Calculated properties

orthorhombic BaSr2O2(O2) (Immm) / r²SCAN / average volume per atom: 17.6 Å^3/atom
CrFeGe2 (P21), double counting: fixed, kelvin: 600 / PBEsol+DMFT at 600 K with a fixed double counting, paramagnetic / DMFT gap in the paramagnetic phase: 0.0 eV / m*/m_band (DMFT): 2.5 / DMFT electronic specific heat coefficient per formula unit: 29.7 mJ/(mol K²) / DMFT persistent local moment: 1.4 μB / DMFT local moment μ_loc (instantaneous): 2.44 μB
tetragonal LaRh2Si2 (I4/mmm) / PBEsol / electron-phonon resistivity at room temperature along the direction of highest conductivity: 18.10 μΩ cm / maximum-to-minimum directional resistivity ratio: 2.03 / 300 K nanowire resistivity for a square cross section 8 nm on a side: 26.0 μΩ cm
rhombohedral ZrVC2 (R3m), at the lattice parameters of ZrSiC2 / r²SCAN / computed band gap: 0.00 eV
monoclinic PdPt2S6 (P2_1/c) / HSE06 / average volume per atom: 22.8 Å^3/atom
Ca3GeAs (Pm-3m) / PET-OMat-S (machine-learned potential) / average volume per atom: 33.4 Å^3/atom
V2BeP (P21/m) / r²SCAN / mass density: 5.24 g/cc / E_hull (compound itself excluded from the hull): 9 meV atom⁻¹ / atomization energy per atom: 4.81 eV atom⁻¹ / total density of states (TDOS) at E_F: 0.58 per eV per atom
K4HgP2 (R-3m) / PBE / average volume per atom: 36.6 Å^3/atom; vs lab value: volume = 35.78 Å³/atom (diffraction)